When C replacing O (C_{O}) in In₂O(PO₄) [No. 2] (Wyckoff position 2i (0.21, 0.18, 0.71)) is calculated with r²SCAN with HSE06 band edges, the zero phonon line (hole capture at charge -2) is 2.34 eV, the relaxation energy (hole capture at charge -2) is 1.16 eV, the mean phonon energy (hole capture at charge -2) is 42 meV, the lower bound on the Huang Rhys factor (hole capture at charge -2) is 27.5, the classical barrier to nonradiative capture (hole capture at charge -2) is 0.30 eV and the emission peak if radiative (hole capture at charge -2) is 1.18 eV. We ran r²SCAN on KInW2O8 [P-3m1] (remark: has imaginary modes) and found that its most imaginary phonon frequency is -40 cm-1 and its highest phonon frequency is 1018 cm-1. When MnIrO4 [Cmmm] is calculated with HSE06, the theoretical gap of one spin is 2.53 eV. We ran r²SCAN with HSE06 band edges on Li replacing Mg (Li_{Mg}) in MgMoN₂ [No. 194] (remark: Its formation energy is below zero at every Fermi level, so either the crystal takes up this defect in bulk, or a competing phase that would limit it isn't listed) and found that its transition level above valence band (0/-1) is 0.03 eV and its transition level below conduction band (0/-1) is 1.22 eV. We ran r²SCAN+U+rVV10 on K₂LiMnCl₆ [No. 164] and found that its spin polarisation of current is 100 %. We ran r²SCAN on TaRuIrZn [No. 216] and found that its volume is 14.6 Å³ per atom. We ran r²SCAN on Mg₃N₂ [No. 194] and found that its lowest optical phonon at the zone centre (negative if imaginary) is 143.3 cm⁻¹, its mean electronic relative permittivity is 4.941 and its long-wavelength refractive index (mean over directions) is 2.223. When Mg3N2 (Ia-3) is measured, the refractive index is 2.3 (film, at 886 nm, spectroscopic ellipsometry). When ZnSeO₄ [No. 63] (at a temperature of 600 K) is calculated with r²SCAN, the median free path (heat carriers) is 5.5 nm, the median speed (heat carriers) is 2.5 km/s and the median lifetime (heat carriers) is 1.9 ps.